Simulation summary

Within HSE06, as a correction to r2SCAN+rVV10, the (001) surface of orthorhombic Ba2CdS3 in Pnma (remark: from the mean of two faces 1.1 eV apart) is found to have a surface ionisation energy by HSE06 of 5.33 eV and a surface electron affinity by HSE06 of 2.17 eV. CoRh2 in Pnma was studied in r2SCAN meta-GGA, where its shear modulus equals 107 GPa and its Young's modulus equals 279 GPa. Experiment gives BaTeO3 (P21/c) a highest zone-centre phonon of 728 cm⁻¹ (powder, ATR infrared). Within r2SCAN meta-GGA, monoclinic barium tellurite in P21/c (remark: without LO-TO splitting) is found to have a highest zone-center phonon frequency of 765 cm-1. Within r2SCAN meta-GGA, Y2Pt2Al in Immm is found to have a wavelength (dip in reflectance) of 400 nm and a reflectance (dip in reflectance) of 30 %. orthorhombic Rh5Al3 in Cmmm was studied in DFT (PBEsol), where its bulk modulus equals 223 GPa. hexagonal Sc6MnSn2 in P-62m was studied in r2SCAN meta-GGA, where its unscreened plasma energy of free electrons equals 2.03 eV, its least unscreened plasma energy over polarisations equals 1.20 eV, its lowest plasmon equals 13.85 eV, its sunlight absorbed by an opaque piece equals 50 %, its daylight through a 10 nm film equals 31 % and its width of hyperbolic range equals 0.00 eV. Oxygen replacing arsenic (OAs) in rhombohedral HgIn4As4Se in R3m (site 3a at 0 0 0.05, in the growth that favours it most) was studied in r2SCAN+rVV10 with HSE06 band edges, where its formation energy with Fermi level at valence band top (charge +1) equals 1.10 eV, its formation energy with Fermi level at valence band top (charge 0) equals 1.40 eV and its formation energy with Fermi level at valence band top (charge -1) equals 2.50 eV. Within HISS, In5GaAs2P4 in C2 is found to have a mean electron effective mass of 0.09 m_e. Within HSE06 hybrid DFT, double perovskite barium nickel tungstate is found to have a net magnetic moment of 0.00 μB/atom. Within r2SCAN meta-GGA, tetragonal Pd9Au2Sn in P4/mmm is found to have an interband ε2 (0.5 eV) of 151, an interband ε2 (0.75 eV) of 71, an interband ε2 (1 eV) of 45, an interband ε2 (1.25 eV) of 32, an interband ε2 (1.5 eV) of 24 and an interband ε2 (2 eV) of 16. Ca2Au3In in Fmmm was studied in r2SCAN meta-GGA, where its states at the Fermi level per eV per atom of its element (Ca 3d) equals 0.36, its states at the Fermi level per eV per atom of its element (Au 5d) equals 0.066, its states at the Fermi level per eV per atom of its element (In 5s) equals 0.055 and its states at the Fermi level per eV per atom of its element (In 5p) equals 0.99. triclinic NiInF6 in P-1 was studied in r2SCAN+U shifted to the HSE06 gap, where its refractive index at 589 nm (at 62° from a) equals 1.57, its refractive index at 589 nm (at 36° from a) equals 1.73 and its refractive index at 589 nm (at 25° from c) equals 1.76. Within MACE-MPA-0 (machine-learned potential), Na substituting for V in B2 VRu in Pm-3m (1 in 16) is found to have a substitution energy of 1.51 eV. Within r2SCAN meta-GGA, Ti2Mn12P7 in P-6 is found to have a formation energy of -0.65 eV/atom. Within r2SCAN meta-GGA, orthorhombic PrPd2Ge in Pnma is found to have a bulk modulus of 115 GPa. Within r2SCAN+rVV10, triclinic niobium pentabromide in P-1 is found to have a computed least direct gap of 1.83 eV. When unstrained BeTe (zinc blende, F-43m) is measured, the smallest direct gap is 4.1 eV (300 K, optical reflection). Within HSE06 hybrid DFT, cubic beryllium telluride in F-43m (+3.38% shear strain between [110] and [001]) is found to have a computed smallest direct gap of 4.091 eV. Within r2SCAN+rVV10, the Sb(0001) (R-3m)/WO3(001) (P4/nmm) interface (remark: this method failed a lab check: work of separation) is found to have a work of separation of 0.41 J/m². Mg2GaO2(BO3) in Pbam (at 300 K) was studied in r2SCAN meta-GGA, where its median speed (heat carriers along the best direction) equals 3.9 km/s and its median lifetime (heat carriers along the best direction) equals 3.8 ps. Within r2SCAN with spin–orbit coupling, conduction-band electrons in monoclinic GaC4N2H4Cl3 in C2/c is found to have a highest power factor over relaxation time (300 K) of 6.1 ×10¹⁰ W/(m K² s), a highest power factor over relaxation time (600 K) of 6.6 ×10¹⁰ W/(m K² s) and a highest power factor over relaxation time (900 K) of 5.7 ×10¹⁰ W/(m K² s). Within r2SCAN meta-GGA, orthorhombic SrNiZn2 in Cmcm is found to have a formation energy of -0.23 eV/atom. P-type carriers in monoclinic C2H6Ag2N12 in C2/c was studied in HSE06 with spin–orbit coupling, where its Seebeck coefficient at 300 K (doping 1e+18 per cm³) equals 557 μV/K, its Seebeck coefficient at 300 K (doping 1e+19 per cm³) equals 360 μV/K and its Seebeck coefficient at 300 K (doping 1e+20 per cm³) equals 170 μV/K. Within r2SCAN with HSE06 band edges, a film of YTe on 6H-SiC(000-1) (remark: this method failed its lab check) is found to have an electron barrier of 2.03 eV and a hole barrier of 0.88 eV. orthorhombic Cs5Au4Br in Immm was studied in r2SCAN meta-GGA, where its distance to the next valence band equals 0.04 eV. trigonal Ba3Al2HfO8 in P-3m1 was studied in HSE06 hybrid DFT, where its computed least direct gap equals 5.59 eV, its computed band gap with spin-orbit coupling equals 5.50 eV and its computed least direct gap with spin-orbit coupling equals 5.55 eV. Ba2SrF6 in Immm was studied in r2SCAN meta-GGA, where its energy above hull equals 12 meV/atom, its cohesive energy equals 5.43 eV/atom and its density equals 4.74 g/cm³. Within r2SCAN meta-GGA, tetragonal Al6PAs5 in P-4m2 (at 1 GPa) (remark: without LO-TO splitting) is found to have a highest zone-center phonon frequency of 446 cm-1. In experiments on LiGaO2 (Pna21), the static permittivity is 8.5 (for longitudinal-wave transducer element). Within r2SCAN meta-GGA, orthorhombic lithium gallate in Pna21 is found to have a static dielectric constant of 6.6. monoclinic Li12Cu3Se2Br13 in Cm (far pair) was studied in r2SCAN+D3(BJ) (remark: doubtful: it includes the strain energy of another functional's geometry), where its interaction energy of the pair (negative for attraction) equals 1.990 eV. Within r2SCAN+rVV10, tetragonal Sc4BiSb3 in I4/mmm is found to have a states at the Fermi level of 0.15 per eV per atom. Within r2SCAN+U, rhombohedral Mn3WO6 in R3 is found to have a hole mass (in the ab plane) of 6.4 m_e and a hole mass (along c) of 2.2 m_e. monoclinic Nb2V3As2 in C2/m was studied in r2SCAN meta-GGA, where its field gradient Vzz (Nb) equals 7.17 ×10²¹ V/m², its field gradient's asymmetry (Nb) equals 0.76, its quadrupole coupling size (Nb) equals 55.4 MHz, its highest NQR line (Nb) equals 8.80 MHz, its field gradient Vzz (As) equals 4.92 ×10²¹ V/m² and its field gradient's asymmetry (As) equals 0.25.